Computed values

Calculations on Pb4CdS4Te (space group I4/m) with r²SCAN yield a unit-cell parameter a of 9.531 Å, a cell length c of 5.980 Å, a calculated density of 7.318 g/cm3 and an average nearest-neighbor distance of 2.821 Å.

With r²SCAN, we obtain for Sc2InN3 (space group #63) a unit-cell parameter a of 4.562 Å, a cell length b of 13.66 Å, a cell length c of 4.551 Å, a calculated density of 5.781 g/cm3 and an average nearest-neighbor distance of 2.230 Å.

Calculations on silver gallium oxide (space group #122) (-2.4% strain applied along the [110] axis) with HSE06 yield a unit-cell parameter a of 5.053 Å, a cell length c of 8.556 Å, a calculated density of 6.375 g/cm3, an average nearest-neighbor distance of 1.974 Å, a minimum distance from Ga to its nearest neighbors of 1.844 Å and a d_max from Ga to its first coordination shell of 1.844 Å.

Calculations on Cr (space group Im-3m) with PBEsol yield a unit-cell parameter a of 2.814 Å, a calculated density of 7.748 g/cm3, an average nearest-neighbor distance of 2.437 Å and a shortest nearest-neighbor distance of 2.437 Å. Experimentally, it has a = 2.88 Å (bcc, 298 K) and a density of 7.16 g/cm³ (bcc).

With r2SCAN+rVV10, we obtain for NbSnPt2S8 (space group #12) a unit-cell parameter a of 22.81 Å, a cell length b of 3.535 Å and a cell length c of 6.280 Å.

With r²SCAN, we obtain for BaHfAs2 (space group #194) a unit-cell parameter a of 4.064 Å and a cell length c of 14.76 Å.

With r²SCAN, we obtain for BaYZn4 (space group C2/m) a unit-cell parameter a of 9.460 Å, a calculated density of 5.681 g/cm3, an average nearest-neighbor distance of 2.760 Å and an average nearest-neighbor distance around Zn (CN = 3) of 2.606 Å.

Calculations on Pd4Ag5 (space group #12) with r²SCAN yield a unit-cell parameter a of 8.919 Å, a cell length b of 4.038 Å, a cell length c of 8.488 Å, a calculated density of 11.00 g/cm3, an average nearest-neighbor distance of 2.816 Å and a β angle of the conventional unit cell of 107.7 degrees.

With PBEsol, we obtain for Mg2EuAs2 (space group #164) (under biaxial strain of -1% in the (0001) plane) a unit-cell parameter a of 4.318 Å, a cell length c of 7.145 Å, a calculated density of 5.043 g/cm3, an average nearest-neighbor distance of 2.717 Å, a minimum distance from As to its nearest neighbors of 2.629 Å and a d_max from As to its first coordination shell of 2.732 Å. Experiment gives unstrained Mg2EuAs2 (P-3m1) a = 4.393, c = 7.321 Å (X-ray diffraction).

Calculations on P_{N} (next to 3 Ti and 3 Zr) in ordered Zr0.5Ti0.5VN2 (space group #166) (dopant: P, 12.5%) with r²SCAN yield a unit-cell parameter a of 3.066 Å, a cell length c of 61.04 Å, a mean dopant-site bond length (CN = 6) of 2.574 Å and a per-atom volume change ΔV/V_0 of 7.036 %.

With PBEsol, we obtain for VSn4 (space group #121) a unit-cell parameter a of 6.036 Å, a cell length c of 6.471 Å, a calculated density of 7.405 g/cm3 and an average nearest-neighbor distance of 2.718 Å.

Calculations on TlCdCrCl6 (space group P312) with PBEsol yield a unit-cell parameter a of 6.482 Å, a cell length c of 6.816 Å, a calculated density of 3.893 g/cm3 and an average nearest-neighbor distance of 2.456 Å.

With revPBE+D3, we obtain for α-strontium aluminate a unit-cell parameter a of 5.192 Å, a cell length b of 8.826 Å, a cell length c of 8.429 Å and a β of 93.59 degrees. In experiments on SrAl2O4 (P21), a = 8.447, b = 8.816, c = 5.163 Å (diffraction, on the paper's own axes).

With r²SCAN, we obtain for BaSrCuO2Se (space group #139) a unit-cell parameter a of 5.614 Å, a cell length c of 14.48 Å, a calculated density of 5.813 g/cm3, an average nearest-neighbor distance of 2.432 Å and an average nearest-neighbor distance around Cu (CN = 4) of 1.985 Å.

Calculations on HfV3P2 (space group I4mm) (-0.75% biaxial strain in the (110) plane) with r²SCAN yield a unit-cell parameter a of 3.545 Å, a cell length c of 13.17 Å, a calculated density of 7.892 g/cm3, an average nearest-neighbor distance of 2.489 Å, a minimum distance from Hf to its nearest neighbors of 2.497 Å and a d_max from Hf to its first coordination shell of 2.593 Å.

With r²SCAN, we obtain for Cr4Al3 (space group I4/mmm) (remark: doubtful) a unit-cell parameter a of 2.993 Å, a cell length c of 20.97 Å, a calculated density of 5.109 g/cm3, an average nearest-neighbor distance of 2.544 Å, a minimum distance from Al to its nearest neighbors of 2.578 Å and a d_max from Al to its first coordination shell of 3.217 Å.